* orthorhombic AuCaInMg (Cmc2$_1$): DFT (PBEsol) (remark: without LO-TO splitting) maximum zone-center phonon frequency (no LO-TO splitting) 238 cm-1
* MnP-type NiSi, (100) plane strained biaxially by -1%: HSE06 hybrid DFT (remark: without LO-TO splitting) maximum zone-center phonon frequency (no LO-TO splitting) 430 cm-1 [expt.: NiSi (Pnma): highest zone-centre phonon 398 cm⁻¹ (film, Raman scattering at room temperature)]
* orthorhombic O$_2$Si (C222$_1$), +4.5% [001] uniaxial strain: r2SCAN meta-GGA (remark: doubtful: the cell's symmetry or starting geometry may have kept it from a lower structure; without LO-TO splitting) maximum zone-center phonon frequency (no LO-TO splitting) 1266 cm-1 [expt.: unstrained O2Si (rutile (stishovite), P42/mnm): highest zone-centre phonon 967 cm⁻¹ (Raman scattering)]
* orthorhombic AlIrY (Pnma): r2SCAN meta-GGA (remark: without LO-TO splitting) maximum zone-center phonon frequency (no LO-TO splitting) 301 cm-1